First-principles data

crystal  symmetry  system  method  remark  atomic volume [Å³/atom]  experiment
Cu3Sn2Si3P6  #217  -  r2SCAN  -  18.0  -
C22H42Si2  P-1  -  r2SCAN+rVV10  -  8.3  -
Li3Ho5S8  R-3m  -  r2SCAN  -  20.0  -
fluorite-type purple plague  -  (001) in-plane biaxial strain of -1.2%  PBEsol  -  17.9  unstrained AuAl2 (Fm-3m): volume 18.00 Å³/atom (diffraction)
LaSc3As4Te4  #6  -  HSE06  -  23.8  -
ordered Hf0.5Ti1.5CoAu  #8  at p = 15 GPa  PBEsol  doubtful: it relaxed to a cell whose proportions differ from the given one's by over 8%  14.0  -
blue gold (AuIn2)  -  -  PET-OMAD-S (machine-learned potential)  -  23.3  volume 22.91 Å³/atom (diffraction)
ilmenite nickel titanate  #148  at p = 4 GPa  SevenNet-0 (machine-learned potential)  -  10.1  NiTiO3 (R-3) at ambient pressure: volume 10.08 Å³/atom (diffraction)
Zr6AuGa  Pm-3  -  SevenNet-l3i5 (machine-learned potential)  -  21.2  -
LuTiTaO6  #14  -  r2SCANh  -  11.4  -
CuAlSi2O6  #155  -  PBEsol  -  8.3  -
copper carbodiimide (CuCN2)  #166  uniaxial [0001] strain of -1.5%  PBEsol  -  9.8  unstrained CuCN2 (Cmcm): volume 10.86 Å³/atom (diffraction)
RhAl2  #139  -  r2SCAN  -  14.0  -
YRu2RhB2  #65  -  BLYP  -  13.8  -
LaSn  #63  -  PBEsol  -  30.9  -
La4MgPd  #216  -  r2SCAN  -  32.0  -